As measured, KF (Fm-3m, relative to CFCl₃, by magic-angle-spinning NMR, for F) is found to have an NMR chemical shift of -133 ppm.